DFT results

Crystal  Symmetry  Case  Method  Remark  Result  lab value
monoclinic ZnWO₄  -  chromium substituting for zinc (Cr_Zn)  r2SCAN with HSE06 band edges  further charges may be stable  (+/0) defect level above the top of the valence band 3.73 eV; (+/0) defect level below the bottom of the conduction band 0.66 eV  -
ThPt₂Ge₂ (100)  P4/nmm, tetragonal  outermost layer ThPt₂Ge₂, subsurface ThPt₂Ge₂  DFT-r2SCAN  -  shift of the outer Th atoms toward the vacuum, relative to the slab midplane -0.26 Å; shift of the outer Ge atoms toward the vacuum, relative to the slab midplane 0.22 Å  -
Ba₄CeV₃O₁₂  Im3̄m, cubic  -  r2SCAN+SOC  -  Ce orbital moment for magnetization along the a axis -0.034 Bohr magnetons; V orbital moment for magnetization along the a axis -0.023 Bohr magnetons  -
HfGeTe₄  Pmn2₁, orthorhombic  -  DFT-HSE06  -  calculated bandgap 0.87 eV  HfGeTe4 (Cmc21): band gap = 0.6 eV (UV-vis-NIR absorption)
La₂Pt₄In₃  Cmce, orthorhombic  -  DFT-r2SCAN  -  average volume per atom 21.6 Å^3/atom  -
UPdIn  P6̄2m, hexagonal  -  DFT-r2SCAN  metallic, and in good metals electrons carry most of the heat  bulk modulus divided by modulus of rigidity 2.80; longitudinal speed of sound 3.46 km s⁻¹; shear wave velocity 1.70 km s⁻¹; mean acoustic wave velocity 1.91 km s⁻¹; Debye temp. 202 K; κ_min 0.48 W/m-K  -
AcWO₄Br  C2/m, monoclinic  -  DFT-r2SCAN  -  c-axis hole effective mass 0.48 m0  -
TaNb₆Bi  Pm3̄, cubic  -  DFT-r2SCAN  -  real relative permittivity (n² − k²) at 633 nm -3.0; imaginary part of the relative permittivity at 633 nm 27  -
TaNbCrFe  P4mm  (110) surface, 6.5 Å film  DFT-r2SCAN  -  density of states within about 0.2 eV of the Fermi energy 0.840 states/eV per atom; spin polarization near the Fermi level -6.54 %; maximum site-projected spin moment 2.601 Bohr magnetons  -
SrNiF₆  R3̄m, rhombohedral  (112̄0) in-plane biaxial strain of -1.5%  DFT-r2SCAN  -  wavenumber of the lowest-lying optical phonon at the Brillouin zone centre (negative if imaginary) -52.47 cm⁻¹; mean electronic dielectric constant ε∞ 3.033; mean long-wavelength refractive index 1.742  -
Fr₄VS₄  P4₂/nmc, tetragonal  -  r2SCAN+rVV10  -  energy above the hull (EAH) 0.0 meV atom⁻¹; D_calc 5.27 g/cm3; heat of formation with spin-orbit effects included -1.330 eV/atom  -
GeVF₅ (110)  C2/c, monoclinic  -  DFT-r2SCAN  -  E_surf 0.08 J/m²  -
PtSb₂  Pnnm, orthorhombic  -  r2SCAN+rVV10  -  ΔHf -0.51 eV/atom  PtSb2 (Pa-3): formation enthalpy = -159.6 kJ/mol (powder, high-temperature direct synthesis calorimetry)
SrGa₂As₂O₇  R32, rhombohedral  hydrogen in an interstitial position (Hᵢ), optimal growth conditions for forming the defect  r2SCAN with HSE06 band edges  The perfect crystal gains by a distortion that a defect or a carrier set off in another calculation, so it is probably unstable at 0 K, and these numbers are for the undistorted form  formation energy (EF = Eg/2) 1.17 eV  -
Ba₃Rh₂Ga₉  Immm, orthorhombic  -  DFT-r2SCAN  -  perceptual lightness L* 77; CIE 1976 a* coordinate -1; b* 3; CIELAB chroma C* 3  -
Y₂Cr₄Ga₃C₃  C2/c, monoclinic  -  DFT-r2SCAN  -  second-order elastic constant C11 273 GPa; second-order elastic constant C12 59.8 GPa; second-order elastic constant C13 61.0 GPa; second-order elastic constant C22 271 GPa; second-order elastic constant C23 64.7 GPa; second-order elastic constant C33 235 GPa  -
ScHfNi  Pnma, orthorhombic  -  DFT-r2SCAN  -  average atomic basin volume of scandium from Bader analysis 12.2 Å3; average atomic basin volume of hafnium from Bader analysis 17.8 Å3; average atomic basin volume of nickel from Bader analysis 25.5 Å3  -
CaZrBi2  R-3m  -  r2SCAN+rVV10  -  D(EF) with spin-orbit interaction 0.26 per eV per atom  -
MgRh₂IrB  P4/mmm, tetragonal  -  DFT-r2SCAN  -  unscreened Drude plasma energy 4.63 eV; lowest plasmon energy 16.18 eV; solar absorptance αs (opaque) 43 %; fraction of daylight transmitted by a 10-nm-thick film 16 %; width of the hyperbolic frequency range 0.00 eV; average imaginary part of the interband relative permittivity (800–2500 nm) 22  -
Zr₂Ru₃Sb₂  R3m, rhombohedral  -  DFT-r2SCAN  -  density of states effective mass for electrons 10 m0; effective DOS Nc (T = 300 K) 8e+20 per cm³; energy difference between the first and second conduction bands 0.00 eV; hole effective mass 0.44 m0; effective hole mass for density of states calculations 0.92 m0; hole effective density of states (Nv) at 300 K 2.2e+19 per cm³  -
Ca₂LaNi₂  C2/c, monoclinic  -  DFT-r2SCAN  -  width of the hyperbolic frequency range 0.00 eV; average imaginary part of the interband relative permittivity (800–2500 nm) 34  -
monoclinic ZrO₂  P2₁/c, monoclinic  vacancy–germanium defect pair (V_Zr–Ge_Zr)  DFT-HSE06  Ge_Zr–v_Zr(-6) may not be converged  total spin moment for q = -6 0 Bohr magnetons  -
CdO  Pm3̄n, cubic  -  DFT-r2SCAN  -  average volume per atom 20.0 Å^3/atom  CdO (Fm-3m): volume = 12.94 Å³/atom (diffraction)
H₂TeO₄  Pc, monoclinic  -  r2SCAN+rVV10  -  oxygen 2p occupation number per atom 5.0; centroid of the occupied O 2p PDOS (E_VBM = 0) -2.70 eV  -
Ba2MgNb4O9  P4/mmm  -  DFT-r2SCAN  -  bulk modulus K 132 GPa  -
La₄RuIr  Cmmm, orthorhombic  -  DFT-HSE06  -  density of states within about 0.2 eV of the Fermi energy 0.540 states/eV per atom  -
LiMnN  Pmn2₁, orthorhombic  -  DFT-PBEsol  -  calculated bandgap 0.00 eV  -
Pd₂PtSb₄  C2/m, monoclinic  -  DFT-r2SCAN  -  second-order elastic constant C46 11.6 GPa  -
BaPdH₆  R3̄m, rhombohedral  with the lattice vectors of SrPdH₆  DFT-r2SCAN  -  wavenumber of the lowest-lying optical phonon at the Brillouin zone centre (negative if imaginary) 111.2 cm⁻¹  -
W₂MoTe₂Se₂S₂  P3m1, trigonal  -  r2SCAN+rVV10  -  avg. Bader charge (W) 1.08 e; avg. Bader charge (Mo) 1.07 e; avg. Bader charge (Te) -0.31 e; avg. Bader charge (Se) -0.54 e; avg. Bader charge (S) -0.76 e  -
Y₃AlO  Pm3̄m, cubic  -  DFT-r2SCAN  -  average volume per atom 21.0 Å^3/atom  -
BaCa₂ZnS₄  Cmcm, orthorhombic  -  DFT-r2SCAN  -  average atomic basin volume of barium from Bader analysis 26.8 Å3; average atomic basin volume of calcium from Bader analysis 13.3 Å3; average atomic basin volume of zinc from Bader analysis 12.7 Å3; average atomic basin volume of sulfur from Bader analysis 32.0 Å3  -